MS0 run on Y2Sc2Cu4O4Te3Se (space group #107) (remark: doubtful: it includes the strain energy of another functional's geometry) finished: energy of mixing from YScCu2O2Se2 and YScCu2O2Te2 in the P4mm structure = 8.793 meV/atom
r2SCAN+rVV10 run on C14H12Cl6Si2 (space group #2) finished: elastic constant (C24) = 3.2 GPa, elastic constant (C25) = -0.9 GPa, elastic constant (C26) = 1.1 GPa, elastic constant (C34) = -2.1 GPa, elastic constant (C35) = 0.4 GPa, elastic constant (C36) = 1.4 GPa
DFT-r2SCAN run on Li4IrO5 (space group #87) finished: energy above hull = 54 meV/atom, cohesive energy = 4.40 eV/atom, density = 5.78 g/cm³, formation energy with spin-orbit coupling = -1.647 eV/atom
DFT-r2SCAN run on Sr2Pt2O7 (space group #227) finished: log moment slope with log volume = 0.07, hydrostatic bulk modulus = 157 GPa
PBEsol+DMFT at 600 K with a fixed double counting run on VPd6Ga (space group #123), double counting: fixed, bands: pbesol, kelvin: 600 finished: magnetic ions' share of the states at the poorer edge of the gap by DMFT, taken as 0 if there is no gap or a wide band sets it = 0.00 %
DFT-HSE06 run on BaLaNiSe3 (space group Cmcm) finished: calculated least direct gap = 1.61 eV
r2SCAN shifted to the HSE06 gap run on Bi2SF4 (space group #136) finished: refractive index at long wavelengths = 2.64, electronic permittivity = 6.99, refractive index at 589 nm = 2.93, birefringence at long wavelengths = 0.243, birefringence at 589 nm = 0.424, onset of direct absorption at 1 per μm = 2.55 eV
DFT-r2SCAN run on Ba2Cu2O3 (space group #12) finished: highest mode slope = 4.7 cm-1/GPa, highest mode Gruneisen parameter = 0.30, least Gruneisen parameter of modes from 50 cm-1 = -2.1, bulk modulus = 49 GPa
DFT-r2SCAN run on Co3PdAl4 (space group #123) finished: electrons per atom (filled shells, Co 3d) = 8.1, band centre from the Fermi level (filled shells, Co 3d) = -2.07 eV, electrons per atom (filled shells, Pd 4d) = 9.3, band centre from the Fermi level (filled shells, Pd 4d) = -4.34 eV, electrons per atom (filled shells, Al 3p) = 2.3, band centre from the Fermi level (filled shells, Al 3p) = -4.44 eV
r2SCAN+rVV10 run on CsAlSbH (space group #160) finished: mean electron effective mass = 0.43 m_e
revPBE+D3 run on Ba2GdInSe5 (space group #36) finished: volume = 29.1 Å³/atom; vs lab value: volume = 29.57 Å³/atom (153 K, diffraction)
DFT-r2SCAN run on Ti3Al3CN5 (space group #156) finished: density = 4.674 g/cm³, mean distance to the nearest neighbour = 2.066 Å, lattice constant a = 2.946 Å, lattice constant c = 14.49 Å, mean distance from the Al site to its 6 nearest neighbours = 2.066 Å
DFT-r2SCAN run on LaIn4 (space group #74) finished: interband ε2 (0.5 eV) = 125, interband ε2 (0.75 eV) = 83, interband ε2 (1 eV) = 69, interband ε2 (1.25 eV) = 52, interband ε2 (1.5 eV) = 39, interband ε2 (2 eV) = 23
r2SCAN+rVV10 run on La4PtTeSe2 (space group #10) finished: unscreened plasma energy of free electrons = 2.49 eV, least unscreened plasma energy over polarisations = 1.82 eV, lowest plasmon = 11.24 eV, sunlight absorbed by an opaque piece = 61 %, daylight through a 10 nm film = 72 %, width of hyperbolic range = 0.00 eV
DFT-PBEsol run on BaCa (space group #65), using the BaSr cell parameters finished: lowest optical phonon at the zone centre (negative if imaginary) = 34.64 cm⁻¹, electron-phonon coupling constant λ = 0.321, electrons' mean free path at 300 K = 6.551 nm
DFT-r2SCAN run on Ce8CoGa3 (space group P63mc) finished: mean Bader charge (Ce) = 0.74 e, mean Bader charge (Co) = -1.30 e, mean Bader charge (Ga) = -1.54 e